Simulation summary

PtMnSc2C (No. 123); r2SCAN meta-GGA; incompressibility 133 GPa
RuPSe (No. 14); r2SCAN meta-GGA; incompressibility 164 GPa
BaBi2O6 (P-31m); r2SCAN meta-GGA; incompressibility 77 GPa
InTi4 (No. 71); r2SCAN meta-GGA; incompressibility 107 GPa
Ni4Pd5 (Immm); r2SCAN meta-GGA; incompressibility 179 GPa
IrCr3V4 (No. 123); r2SCAN meta-GGA; incompressibility 163 GPa
NbBeLiO3 (No. 156); r2SCAN meta-GGA; incompressibility 176 GPa
MgYSb2 (No. 129); r²SCAN+rVV10; incompressibility 59 GPa
Zn3CdO4 (No. 25); DFT (PBEsol); incompressibility 133 GPa
Mg4Zn (I4/m); r2SCAN meta-GGA; incompressibility 43 GPa
Mn2WSi (No. 225); DFT-LDA; incompressibility 315 GPa
InB2NSb2 (No. 156); DFT (PBEsol); incompressibility 98 GPa
Al4CuPdY2 (No. 38); r2SCAN meta-GGA; incompressibility 94 GPa
Tl2Mn2(SO4)3 (P213); r²SCAN+U; incompressibility 52 GPa
olivine FePO4 (Pnma); r²SCAN+U; incompressibility 61 GPa [measured: FePO4 (P3121): bulk modulus = 24.2 GPa (high-pressure neutron powder diffraction)]
Ca2BN2Cl (Pnma); r2SCAN meta-GGA; incompressibility 67 GPa
SnRhCuS4 (No. 74); r2SCAN meta-GGA; incompressibility 96 GPa
huntite-type YAl3B4O12; vdW-DF-cx, Reuss's bound, as under hydrostatic pressure; incompressibility 186 GPa
ReCa9O9 (No. 129); DFT (PBEsol); incompressibility 123 GPa
Au2Mg5Ba (No. 71); r2SCAN meta-GGA; incompressibility 43 GPa
Y3C2 (No. 164); r²SCAN+rVV10; incompressibility 58 GPa
Al2S3 (No. 164); r²SCAN+rVV10; incompressibility 46 GPa
Mn4Nd8Ba5O21 (No. 87); r²SCAN+U; incompressibility 115 GPa
Mo4WNb (No. 65); SevenNet-l3i5 (machine-learned potential); incompressibility 257 GPa